First-principles data

Q: What does HISS give for LaPd4Zn intermetallic (Cmmm, no. 65)?
A: The elastic Debye temperature is 264.5 K.

Task: estimate the PBEsol result for BaSr3AsGe3 (Pmm2, no. 25).
Answer: elastic Debye temperature 238.7 K

Q: What does PET-MAD-S 1.6 (machine-learned potential) give for rubidium silver fluoride (Rb3AgF4) (Immm, no. 71)?
A: The elastic Debye temperature is 156.2 K.

Q: What does PBEsol give for Au2NiGa (P4/mmm)?
A: The elastic Debye temperature is 212.7 K.

Q: What does PBEsol give for BAl3N2As2 (Cm, no. 8)?
A: The elastic Debye temperature is 546.3 K.

Q: What does PBEsol give for K4HClBr2 (P2/m, no. 10)?
A: The elastic Debye temperature is 201.8 K.

Q: What does PBEsol give for radium selenide (RaSe2) (C2/c, no. 15)?
A: The elastic Debye temperature is 131.2 K.

Q: What does PBEsol give for strontium zinc sulfide (Sr3ZnS4) (P4/mmm, no. 123)?
A: The elastic Debye temperature is 330.3 K.

Task: estimate the PBEsol result for WTi2Pt (P4/mmm).
Answer: elastic Debye temperature 349.7 K

Task: estimate the PBEsol result for Zr4Ta4SiGe3 (Pm, no. 6) (keeping the Zr4Mo4SiGe3 lattice).
Answer: elastic Debye temperature 402.7 K

Task: estimate the PBEsol result for LaSi (Cmcm).
Answer: elastic Debye temperature 325.7 K
Experimentally, LaSi (Pnma) has a Debye temperature of 317 K (ceramic, calorimetric, heat capacity).

Q: What does r²SCAN give for Ga7AlN5As3 (P3m1, no. 156)?
A: The elastic Debye temperature is 441.7 K.